Crystal, Symmetry, Case, Theory, Remark, Formation energy [eV/atom], measured
Ga2ZnAu2Y, P-3m1, -, r2SCAN, -, -0.53, -
AgNaTeSe3, P21/m, -, r2SCAN+rVV10, -, -0.35, -
HgCs2Te, Fm-3m, -, r2SCAN+rVV10, -, -0.94, -
Zn5Rh6V, Cmmm, -, r2SCAN, -, -0.51, -
Mo3WV3, P21/m, -, r2SCAN, -, -0.11, -
Pd5MgCaP2, P4/mmm, -, r2SCAN, -, -0.85, -
Ti6Mn3Tl2In, Cmmm, -, rSCAN, doubtful: it includes the strain energy of another functional's geometry, -0.09, -
Cs2SnS3, C2/m, -, r2SCAN+rVV10, -, -1.16, -
CuAl0.733Rh0.267O2, R-3m, random mixed crystal, r2SCAN, -, -1.89, -
Bi2WO6, P212121, -, HSE06, -, -1.59, Bi2WO6 (Pca21): formation enthalpy -1441 kJ/mol (oxide-melt solution calorimetry)
Co2MnSn, Fm-3m, -, OFR2, -, -0.14, "formation enthalpy -62.5 kJ/mol (at 298 K, by direct synthesis calorimetry)"
YBaGe2, C2/m, -, r2SCAN, -, -0.81, -
Mg4Rh2CuAu, R-3m, -, r2SCAN, -, -0.43, -
W2NbMnLi4O12, P1, -, r2SCAN+U, -, -2.41, -
Ga2Ru3Ti, P4/mmm, -, r2SCAN, -, -0.55, -
Fe6NbTi5, Immm, -, r2SCAN, doubtful: it includes the strain energy of another functional's geometry, -0.17, -
W10O29, P2/m, -, HSEsol, -, -2.17, "formation enthalpy -16200 kJ/mol for W20O58, or -2.15 eV/atom (monoclinic)"
Ta2GeP, Pc, -, MACE-MPA-0 (machine-learned potential), -, -0.45, -
Hf3S5Te, P3m1, -, rev-vdW-DF2, doubtful: it includes the strain energy of another functional's geometry, -1.56, -
Sc2O3, Pbcn, -, SevenNet-0 (machine-learned potential), -, -3.54, Sc2O3 (Ia-3): formation enthalpy -3.95 eV/atom (298 K)
KNO3, R3m, -, vdW-DF-cx, -, -1.19, KNO3 (Pnma): formation enthalpy -493 kJ/mol (298 K)
Hg3Sn3Se2Te4, C2/m, C2/m order with 33% unlike pairs, r2SCAN, -, -0.19, -
AlPd2, C2/m, -, BEEF-vdW, -, -0.73, -
Ga5ZnMg, P4/mmm, -, r2SCAN, -, 0.04, -
C15 LuRh2, Fd-3m, -, r2SCANh, -, -0.84, -
Am2(CN2)Cl2, C2/m, -, r2SCAN, -, -1.56, -
MoFeF6, P-3m1, -, r2SCAN+U, -, -2.69, -
C20H14Br4N6O6, P-1, -, r2SCAN+rVV10, -, -0.17, -
Ga2Hf5N3, R-3m, -, r2SCAN, -, -1.34, -
Al2SiTe, I-42d, -, PBEsol, -, -0.09, -
CoSn-type PbRh, -, -, BLYP, -, -0.07, formation enthalpy -33 kJ/mol (high-temperature direct synthesis calorimetry)
Cd3MgSeTe3, R3m, -, PET-MAD-S 1.6 (machine-learned potential), -, -0.77, -